Formula	Space group	Functional	Remark	Result	experiment
tetragonal MgPtIn4	I4/mcm, tetragonal	r2SCAN meta-GGA	metallic, and in good metals electrons carry most of the heat	K/G 2.51; v_l 3.60 km s⁻¹; transverse sound velocity 1.84 km s⁻¹; average sound speed v_avg 2.06 km s⁻¹; Debye temperature θ_D 218 K; κ_min 0.51 W/mK	-
tetragonal Ba2AlMoO6	I4/mmm, tetragonal	r²SCAN+U	-	electric field gradient V_zz at Ba -4.15 ×10²¹ V/m²; EFG asymmetry parameter η at the Ba site 0.00; Ba quadrupolar coupling magnitude 23.7 MHz; highest pure quadrupole resonance frequency of barium 11.8 MHz; electric field gradient V_zz at Al 1.32 ×10²¹ V/m²; EFG asymmetry parameter η at the Al site 0.00	-
cubic ScNi	Pm-3m, cubic	r2SCAN meta-GGA	-	formation energy from the elements -0.47 eV/atom	formation enthalpy = -89.4 kJ/mol (powder, direct synthesis calorimetry)
monoclinic Bi2NiMnO6	C2/c, monoclinic	r²SCAN+U	-	theoretical density 8.87 g/cc; energy relative to competing phases 15 meV atom⁻¹	-